Task: give the experimental result for C9H6AuClN3PS3 (P-1, Z = 2, 100 K, diffraction).
Answer: cell volume V 676.5 Å³

Task: give the experimental result for Hf2Fe (Fd-3m, Z = 32, diffraction).
Answer: cell volume V 1739 Å³

Task: give the experimental result for C11H8N2 (Cc, Z = 4, 150 K, diffraction).
Answer: cell volume V 818.4 Å³

Q: What cell volume V has been measured for H4Pb3C4Br4O4 (Pbcn, Z = 4, 298 K, diffraction)?
A: 1299 Å³.

Q: What cell volume V has been measured for ThO2 (fluorite, Fm-3m, Z = 4)?
A: 176 Å³.

Task: give the experimental result for CdH4Pb2C6N6O8 (C2/c, Z = 4, 293 K, diffraction).
Answer: cell volume V 1180 Å³

Task: give the experimental result for Cu2V2O7 (alpha, orthorhombic, Fdd2, Z = 8, powder XRD).
Answer: cell volume V 1119 Å³

Task: give the experimental result for YbAl2Pd5 (I4/mmm, Z = 2, polycrystal, Guinier powder X-ray diffraction).
Answer: cell volume V 243.7 Å³